First-principles data

Compound  Symmetry  Case  measured  Method  Remark  Result
P-1 HfZrO4(001) [baddeleyite (001)] on R-3m Bi2GeTe4(0001)  -  -  -  r²SCAN+rVV10 with HSE06 band edges  -  band offset VBM(HfZrO4) − VBM(Bi2GeTe4) -2.94 eV
A15 IrV3  Pm-3n  +3.6% biaxial strain in the (111) plane, other dimensions held  -  HSE  -  lowest Γ-point phonon frequency excluding acoustic modes (imaginary reported as negative) 133.0 cm^-1
wulfenite (lead molybdenum oxide)  -  at 300 K  -  r²SCAN  -  frequency below which phonons contribute 50% of κL in 100 nm grains 61 cm^-1; frequency below which phonons contribute 90% of κL in 100 nm grains 335 cm^-1
elemental silicon (Si)  -  hydrogen interstitial defect adjacent to a substitutional carbon impurity (H_i–C_Si)  -  r²SCAN  -  E_bind (> 0 is attractive) for C_Si^0 + H_i^+ → (C_Si-H_i)^+ 0.47 eV; E_bind (> 0 is attractive) for C_Si^0 + H_i^0 → (C_Si-H_i)^0 1.10 eV; E_bind (> 0 is attractive) for C_Si^0 + H_i^- → (C_Si-H_i)^- 0.78 eV
PtPu  Cmcm  -  -  DFT-LDA  doubtful: it includes the strain energy of another functional's geometry  E_f -0.72 eV per atom
Rh3RuLa2As4(112) slab  P-4m2  terminated by RhAs over La2RuRhAs2  -  r²SCAN  -  average surface stress (fxx + fyy)/2 (positive in tension) 1.8 N/m
rock-salt zinc monoxide  -  -  ZnO (P63mc): volume 11.90 Å³/atom (293 K, diffraction)  PBEsol0  -  average volume per atom 9.5 Å3/atom
In7Ni5Sc  Imm2  -  -  r²SCAN  -  principal EFG component Vzz at the Sc site 1.16 ×10²¹ V/m²; asymmetry parameter η of the Sc EFG tensor 0.15; abs(CQ) for Sc 6.17 MHz; highest-frequency Sc NQR line 1.32 MHz
Ba4OSe2S  Imma  -  -  r²SCAN+rVV10  -  mean atoms-in-molecules (AIM) basin volume for Ba 27.7 Å³; mean atoms-in-molecules (AIM) basin volume for O 22.8 Å³; mean atoms-in-molecules (AIM) basin volume for Se 40.6 Å³; mean atoms-in-molecules (AIM) basin volume for S 34.6 Å³
TiK2Cl4F  P4/mmm  -  -  r²SCAN+U+rVV10  -  conduction-band effective mass 9.70 m0
Ag4TeO5  I4/m  -  -  r²SCAN  -  energy above hull (E_hull) 18 meV per atom; atomization energy per atom 3.33 eV per atom; crystal density 7.72 g/cm^3; formation energy with SOC -0.523 eV per atom
potassium cyanide (KCN)  R3m  at 5 GPa  -  HSE  -  calculated lowest direct bandgap 7.301 eV; orientationally averaged effective hole mass (harmonic average) 3.475 m0
MgZn2-type Mn2Th  -  -  -  r²SCAN  -  principal EFG component Vzz at the Th site -8.09 ×10²¹ V/m²; asymmetry parameter η of the Th EFG tensor 0.19; abs(CQ) for Th 609 MHz; highest-frequency Th NQR line 181 MHz
CeCo3B2  P6/mmm  (10-11) surface, ending in B over CeCo2  -  r²SCAN  -  E_vac − EF 3.24 eV
PbSn8Ge  P4/m  -  -  r²SCAN  -  E_f 0.25 eV per atom
NbCu3Te2S2  Cmm2  -  -  r²SCAN  -  Cu RMS displacement per axis at 0 K 0.050 Å; Nb RMS displacement per axis at 0 K 0.035 Å; Te RMS displacement per axis at 0 K 0.039 Å; S RMS displacement per axis at 0 K 0.051 Å
RbYO2  R-3m  -  -  DFT-LDA  -  calculated lowest direct bandgap 0.868 eV
Y4N2Te3  Pnnm  -  -  r²SCAN  -  energy relative to competing phases 80 meV per atom
ordered Zr0.5Ti0.5PtSi  P-4m2  -  -  PET-OMAD-S (machine-learned potential)  -  lowest Γ-point phonon frequency excluding acoustic modes (imaginary reported as negative) 98.59 cm^-1
BiTlP2Se6  P21/c  -  band gap 1.27 eV (powder, 295 K, diffuse reflectance)  HSE  -  calculated minimum direct band gap 1.87 eV
AuGaSe2  R-3m  -  -  B1WC  -  average volume per atom 23.0 Å3/atom
RaSrLaBiO6  P-1  -  -  r²SCAN  -  principal EFG component Vzz at the Ra site -10.3 ×10²¹ V/m²; asymmetry parameter η of the Ra EFG tensor 0.93; principal EFG component Vzz at the Sr site -7.34 ×10²¹ V/m²; asymmetry parameter η of the Sr EFG tensor 0.22; abs(CQ) for Sr 54.1 MHz; highest-frequency Sr NQR line 8.99 MHz
TlSbF4  P21/c  -  -  r²SCAN  -  elastic stiffness constant C44 6.0 GPa; elastic stiffness constant C55 8.0 GPa; elastic stiffness constant C66 7.0 GPa; elastic stiffness constant C15 -3.0 GPa; elastic stiffness constant C25 -5.1 GPa; elastic stiffness constant C35 -2.2 GPa
Ac2N2Te  C2/c  -  -  r²SCAN  -  energy above hull (E_hull) 42 meV per atom; atomization energy per atom 5.22 eV per atom; crystal density 8.38 g/cm^3; formation energy with SOC -1.430 eV per atom
Bi2Sc2BaO  P4/mmm  -  -  HSE  -  calculated Eg^SOC 0.00 eV
stannic fluoride (SnF4)  I41/a  at 600 K  -  r²SCAN  -  frequency below which phonons contribute 50% of κL in 100 nm grains 56 cm^-1; frequency below which phonons contribute 90% of κL in 100 nm grains 213 cm^-1
tetragonal perovskite strontium tin oxide  -  -  -  GGA-PBEsol  -  average ε∞ 4.420; directionally averaged long-wavelength refractive index 2.103; birefringence n∥ − n⊥ relative to the optic axis 0.018
gallium(III) arsenate (GaAsO4)  I-4  -  -  r²SCAN shifted to the HSE06 gap  -  real part of the refractive index at 589 nm with the electric field perpendicular to c 1.62; refractive index for 589 nm light polarised parallel to the c-axis 1.60
NiCo2RuGe4  Pm  -  -  GGA-PBEsol  -  E_f -0.30 eV per atom
Au2LaBaAs2  P-3m1  -  -  HSE  doubtful: it includes the strain energy of another functional's geometry  E_f -1.07 eV per atom
Mn3AsTe4  I-42m  -  -  GGA-PBEsol  not the ground state  mean density of states in a window of roughly ±0.2 eV centred on EF 0.792 states/eV per atom; spin polarisation in the vicinity of the Fermi level -60.59 %; maximum local spin moment 4.220 μ_B
CuTb2O4  Cmce  -  -  r²SCAN+U  -  crystal density 8.36 g/cm^3; energy relative to competing phases 5 meV per atom